r2SCAN+rVV10 predicts that Cs₄AsBr (C2/c) has an atomic volume of 50.1 Å³/atom.
r2SCAN with HSE06 band edges gives Zr-site Y in ZrO₂ (P4₂/nmc) a (+/-) transition level above the valence band of 1.12 eV and a (+/-) transition level below the conduction band of 4.58 eV.
r2SCAN gives BaInAlF₆ (P3m1) an energy above the convex hull of 50 meV/atom, a cohesive energy of the solid of 5.01 eV atom⁻¹ and a crystal density of 5.00 g/cc.
r2SCAN+rVV10 gives C₁₁H₈Br₂ (P2₁) a ⟨q_Bader⟩(Br) of -0.15 e.
r2SCAN predicts that a neutral missing Cu atom in CuV₂O₆ (P-1) (Cu-rich growth conditions) has a defect formation energy of 3.93 eV.
SevenNet-l3i5 (machine-learned potential) predicts that HfRh₂Cu (Fm-3m) has a lowest optical phonon frequency at Γ (imaginary shown as negative) of 104.0 cm^-1.
HSE12s gives Zr₄AsSe₃S₂ (C2/m) (remark: doubtful: it includes the strain energy of another functional's geometry) a mixing energy relative to Zr₄AsSe₅ and Zr₄AsS₅ in the C2/m structure of -3.346 meV/atom.
r2SCAN gives HfTi5Ru4 (P4/mmm) an atomic volume of 15.4 Å³/atom.
r2SCAN predicts that La₃SnO₆ (Cmc2₁) has an atomic volume of 16.5 Å³/atom.
r2SCAN gives YPd₂Si (Pnma) a resistivity ρa at room temperature of 72 μΩ-cm, a b-axis resistivity at room temperature of 44 μΩ-cm and a resistivity ρc at room temperature of 98 μΩ-cm.
r2SCAN gives ZrNb₂C₂ (Immm) a C a-axis RMS displacement at 298 K of 0.059 angstrom, an rms displacement of C along the b axis at 298 K of 0.059 angstrom and a square root of the c-axis mean-square displacement (MSD) of C at 298 K of 0.063 angstrom.
r2SCAN predicts that Fe₃Ir₅ (Cmmm) has a largest sphere-integrated spin magnetic moment of 3.24 μ_B.
r2SCAN+rVV10 gives Ba₂SbAs (Cmcm) a calculated electronic band gap of 0.00 eV.
r2SCAN predicts that BaGaGeH (P3m1) has a largest longitudinal piezoelectric stress constant of 0.20 C/m², a maximum longitudinal piezoelectric strain coefficient of 5.3 pC/N, a maximum shear piezoelectric response d_shear of 6.8 pC/N, an absolute hydrostatic piezoelectric constant dh of 2.2 pC/N, an effective g33 along the optimum direction of 30.6 mV m/N and a max. coupling kt² of 0.3 %.
r2SCAN with HSE06 band edges gives O-site F in KZn₂(BO₃)Cl₂ (R32) a (+/-) transition level above the valence band of 3.96 eV and a (+/-) transition level below the conduction band of 1.63 eV.
r2SCAN predicts that NbPt8Zn2 (C2/m) has an average volume of niobium atoms by Bader partitioning of 11.4 Å^3, an average volume of platinum atoms by Bader partitioning of 16.8 Å^3 and an average volume of zinc atoms by Bader partitioning of 10.3 Å^3.
r2SCAN predicts that YZrRh2 (P4/mmm) has a nearest-neighbour Zr–Rh distance of 2.80 angstrom and a nearest-neighbour Y–Rh distance of 3.03 angstrom.
r2SCAN predicts that RbScHBP2O9 (P-1) has a stiffness coefficient c45 of -1.4 GPa, a stiffness coefficient c46 of -5.6 GPa and a stiffness coefficient c56 of -5.2 GPa.
r2SCAN + spin-orbit coupling predicts that TiFe₂Pd₈ (C2/m) has a Ti orbital moment for magnetization along the b axis of -0.005 μ_B.
r2SCAN gives NbMoNi₆ (P-6m2) an E_f of -0.13 eV atom⁻¹.
MACE-MPA-0 (machine-learned potential) gives TiSi (Cmmm) (remark: without LO-TO splitting) a highest Γ-point phonon frequency of 376 cm^-1.
PBEsol gives Tl₂BiSbO₈ (Immm) a lowest optical phonon frequency at Γ (imaginary shown as negative) of -32.31 cm^-1.
r2SCAN predicts that Fe₃Co (Cmme) has a CIELAB lightness L* of 78, a CIELAB a* of 0.00, a b* coordinate in CIELAB colour space of 2 and a C* of 2.
r2SCAN gives the (010) surface of KAgBiCl5 (C2/c) a surface formation energy of 0.16 J m-2.
r2SCAN predicts that the (112) face of NaLi₃(NH₂)₄ (I-4) (terminated by LiH over LiH and NH₂, from the bulk band edges) has an E_vac − E_CBM of 1.31 eV.
r2SCAN predicts that Fe₁₃Ir₃ (Amm2) has a ħω_p of 4.05 eV, a vF,rms of 4.38 ×10⁵ m/s, an interconnect figure of merit ρλ of 15.3 ×10⁻¹⁶ Ω m², a minimum plasma energy ħω_p of 3.95 eV, a highest plasma frequency ωp in any direction of 4.16 eV and a ρλ product along the best axis of 14.6 ×10⁻¹⁶ Ω m².
r2SCAN predicts that BaAl₂Sb₂O₇ (R32) (at T = 300 K) has a lattice thermal conductivity along the a axis of 3.2 W/m·K, a κL,b of 3.2 W/m·K and a c-axis lattice thermal conductivity of 2.1 W/m·K.
r2SCAN gives AgGaCr₄S₈ (F-43m) (at T = 300 K) a 50% thermal conductivity accumulation frequency of 38 cm^-1 and a 90% thermal conductivity accumulation frequency of 138 cm^-1.
r2SCAN predicts that Pd₂RhSn (I-4m2) has a dNN(Pd–Pd) of 2.74 angstrom, a nearest-neighbour Pd–Rh distance of 2.74 angstrom and a nearest-neighbour Pd–Sn distance of 2.74 angstrom.
r2SCAN predicts that LaFe2Ge (P63/mmc) has a shear sound speed (polycrystalline) of 2.320 km/s and a θD from the mean sound velocity of 285.6 K.
r2SCAN+U predicts that double perovskite Y₂NiMnO₆ has a volume magnetization μ0M of 0.54 T. In the lab, it shows a saturation moment per atom of 0.497 μB (polycrystal, 5 K, magnetization up to 5 T).
r2SCAN predicts that Ba₃Pt₂Zn (Pnma) has a density of states at the Fermi level of 0.47 per eV per atom.